First-principles data

SrCO3 (space group P21/m) / r2SCAN / molar heat capacity at constant volume at 50 K: 20.0 J/(mol K) / molar heat capacity at constant volume at 100 K: 47.0 J/(mol K) / molar heat capacity at constant volume at 200 K: 69.5 J/(mol K) / molar heat capacity at constant volume at 298 K: 81.5 J/(mol K) / molar heat capacity at constant volume at 600 K: 104.0 J/(mol K) / molar heat capacity at constant volume at 1000 K: 115.5 J/(mol K); vs measured: SrCO3 (Pnma): heat capacity 81.4 J/(mol K) (298.15 K, evaluated compilation)
HfZr2Ni3PdAs4 (space group Pm) / r2SCAN / energy above the hull (EAH): 49 meV/atom / cohesion energy: 5.13 eV per atom / Fermi-level density of states: 0.12 per eV per atom / unrenormalized Sommerfeld coefficient γ<sub>0</sub>: 3.1 mJ/(mol K²) / mass density: 8.57 g/cm3 / formation energy per atom including spin-orbit coupling: -0.833 eV per atom
As1 Li1 O3 (space group C2/c, no. 15) / r2SCAN / molar heat capacity at constant volume at 50 K: 13.0 J/(mol K) / molar heat capacity at constant volume at 100 K: 36.5 J/(mol K) / molar heat capacity at constant volume at 200 K: 70.0 J/(mol K) / molar heat capacity at constant volume at 298 K: 89.0 J/(mol K) / molar heat capacity at constant volume at 600 K: 112.0 J/(mol K) / molar heat capacity at constant volume at 1000 K: 119.5 J/(mol K)
Al1 Ca3 P3 (space group Cmce, no. 64) / r2SCAN / molar heat capacity at constant volume at 50 K: 32.9 J/(mol K) / molar heat capacity at constant volume at 100 K: 89.6 J/(mol K) / molar heat capacity at constant volume at 200 K: 140.7 J/(mol K) / molar heat capacity at constant volume at 298 K: 157.5 J/(mol K) / molar heat capacity at constant volume at 600 K: 170.1 J/(mol K) / molar heat capacity at constant volume at 1000 K: 172.9 J/(mol K)
Al1 Cl1 Cu6 O8 (space group R-3m, no. 166) / r2SCAN / energy above the hull (EAH): 27 meV/atom / cohesion energy: 4.30 eV per atom / Fermi-level density of states: 0.10 per eV per atom / unrenormalized Sommerfeld coefficient γ<sub>0</sub>: 3.7 mJ/(mol K²) / mass density: 5.32 g/cm3
Zr6Co2N (space group P21/c) / r2SCAN, harmonic, at constant volume / harmonic vibrational heat capacity at 298 K calculated with r2SCAN: 206.1 J/(mol K)
AgPtIrO6 (space group P-31c) / r2SCAN / molar heat capacity at constant volume at 50 K: 32.4 J/(mol K) / molar heat capacity at constant volume at 100 K: 72.0 J/(mol K) / molar heat capacity at constant volume at 200 K: 133.2 J/(mol K) / molar heat capacity at constant volume at 298 K: 170.1 J/(mol K) / molar heat capacity at constant volume at 600 K: 207.9 J/(mol K) / molar heat capacity at constant volume at 1000 K: 217.8 J/(mol K)
Cl6 Cu3 O12 Te4 Yb3 (space group P2/c, no. 13) / r2SCAN+rVV10 / energy above the hull (EAH): 0.0 meV/atom / cohesion energy: 4.30 eV per atom / Fermi-level density of states: 0.32 per eV per atom / unrenormalized Sommerfeld coefficient γ<sub>0</sub>: 21.0 mJ/(mol K²) / mass density: 5.84 g/cm3
Cd1 In1 Sb1 Se1 (space group R3m, no. 160) / r2SCAN+rVV10 / molar heat capacity at constant volume at 50 K: 46.4 J/(mol K) / molar heat capacity at constant volume at 100 K: 76.4 J/(mol K) / molar heat capacity at constant volume at 200 K: 92.8 J/(mol K) / molar heat capacity at constant volume at 298 K: 96.4 J/(mol K) / molar heat capacity at constant volume at 600 K: 98.8 J/(mol K) / molar heat capacity at constant volume at 1000 K: 99.6 J/(mol K)
Cu2Cd2O5 (space group Pna21) / PET-MAD, harmonic, at constant volume, on a structure that the potential relaxed and DFT didn't / harmonic vibrational heat capacity at T = 298 K using a machine-learning force field (MLFF): 176.4 J/(mol K)
FeSi (space group Pm-3m) / PBEsol+DMFT / Sommerfeld parameter γ: 1.974 mJ/(mol K²); vs measured: FeSi (cubic, P213): Sommerfeld coefficient 5.1 mJ/(mol K²) (linear term below 0.1 K, from defect-induced carriers)
MoSi2-type Ti<sub>2</sub>Pd (space group I4/mmm, no. 139) / r2SCAN / 50 K vibrational entropy: 7.8 J/(mol K) / 100 K vibrational entropy: 28.8 J/(mol K) / 200 K vibrational entropy: 66.6 J/(mol K) / 298 K vibrational entropy: 93.0 J/(mol K) / 600 K vibrational entropy: 143.4 J/(mol K) / 1000 K vibrational entropy: 181.2 J/(mol K)
In1 Ni3 Sn2 (space group P6/mmm, no. 191) / r2SCAN, harmonic / r2SCAN first phonon gap ω<sub>top</sub>/ω<sub>bottom</sub> (no gap = 1): 1 / zero-point energy (r2SCAN): 28.7 meV/atom / phonon entropy at 298 K calculated with r2SCAN: 208.8 J/(mol K)
Ir2 Mg1 Ti1 (space group Fm-3m, no. 225) / PBEsol / lowest zone-centre optic mode frequency (negative when imaginary): 168.1 cm-1 / coefficient of linear expansion at 300 K averaged over the three principal axes: 7.233 ppm/K / Grüneisen parameter at 300 K: 1.813 / C<sub>p</sub> at 300 K: 91.04 J/(mol K) / S(298.15 K): 112.36 J/(mol K)
C6 Si3 Ta2 Ti1 (space group P3m1, no. 156), +1% (11-20) biaxial strain / PBEsol+DMFT / Sommerfeld parameter γ: 14.89 mJ/(mol K²)
Ba2AuN (space group R3m) / PBEsol / S(298.15 K): 187.04 J/(mol K)